Calculated properties

## TlCdPaBr6 in P-31c
r2SCAN+rVV10 results
heat of formation: -1.20 eV/atom

## LiTe<sub>3</sub> in Im-3m, No. 229, wavelength: 633, thickness: 10
r2SCAN+rVV10 results
minimum principal-axis plasma energy ħω_p,min: 7.08 eV
plasma frequency anisotropy ω<sub>p</sub>,mid/ω<sub>p</sub>,max along the principal axes: 1
transparency bandwidth above the lowest plasmon energy: 0.00 eV
reflectance R at λ = 633 nm: 82 %
plasmonic quality factor −ε<sub>1</sub>/ε<sub>2</sub> at 633 nm: 2.28
lightness L*: 92

## Tl<sub>2</sub>PbZrS<sub>4</sub> in C2/c, No. 15
r2SCAN+rVV10 results
V/N: 25.4 Å³ per atom
experiment: volume = 25.31 Å³/atom (296 K, diffraction)

## Rh<sub>18</sub>B<sub>11</sub> in P1, No. 1
r2SCAN results
CO adsorption energy (r2SCAN): -2.271 eV

## CsPb<sub>2</sub>NiCl<sub>8</sub> in P-1, No. 2
r2SCAN+U+rVV10 results
abs(m<sub>spin</sub>) on Ni (SOC): 1.39 μB
total spin magnetic moment with spin-orbit coupling: 1.03 μB per formula unit

## cubic Y2O3 in Ia-3, vacancy of Y next to interstitial H
PBE0 results
(2-/4-) charge transition level above the VBM: 5.31 eV

## hollandite KIr<sub>4</sub>O<sub>8</sub> in I4/m, No. 87
r2SCAN results
remark: the magnetic order is undecided
site magnetic moment (max.): 0.34 μB
saturation magnetization: 0.22 T
unsigned degree of spin polarisation at E<sub>F</sub>: 72 %
energy change from FM to the most stable non-FM ordering: 1 meV per magnetic atom

## Ba4P2S in Pnma
r2SCAN+rVV10 results
density ρ: 4.35 g cm⁻³
E<sub>hull</sub> (compound itself excluded from the hull): 83 meV per atom
energy of cohesion: 4.27 eV/atom